Simulation summary

crystal & symmetry & system & experiment & functional & remark & average volume per atom [A^3/atom] \\
\hline
monoclinic Sr$_{4}$Sb$_{2}$O$_{9}$ & P2$_{1}$/c & - & - & r²SCAN & - & 14 \\
Y2GeO5 & C2/c & - & - & HSE & - & 15 \\
orthorhombic Sc$_{6}$Zn$_{2}$Ga & Immm & - & - & r²SCAN & - & 21 \\
tetragonal ZrCo$_{2}$P$_{2}$ & I4/mmm & - & - & optPBE-vdW & - & 13 \\
scheelite-type YAsO$_{4}$ & - & - & YAsO4 (I41/amd): volume = 12.40 Å³/atom (diffraction) & r²SCAN & - & 12 \\
monoclinic CrFe$_{5}$Ni$_{6}$ & C2/m & - & - & GGA-PBEsol & doubtful & 11 \\
triclinic Ba$_{8}$Bi$_{4}$Rh$_{3}$IrO$_{20}$ & P1 & - & - & r2SCAN+rVV10 & - & 16 \\
cubic Na$_{3}$Sb & Fm-3m & biaxial ε$_{∥}$ = +0.75%, (001) plane & unstrained Na3Sb (P63/mmc): volume = 29.48 Å³/atom (diffraction) & GGA-PBEsol & - & 26 \\
rhombohedral TlRuO$_{3}$ & R-3 & - & - & r2SCAN+rVV10 & - & 16 \\
tetragonal ScMo$_{2}$O$_{6}$ & P4$_{2}$/mnm & - & - & r²SCAN & - & 11 \\
cubic Sn(CO$_{3}$)$_{2}$ & Pa-3 & - & - & r²SCAN & - & 12 \\
cubic Hg$_{4}$Po$_{3}$Te & Pm-3m & - & - & HSE & - & 30 \\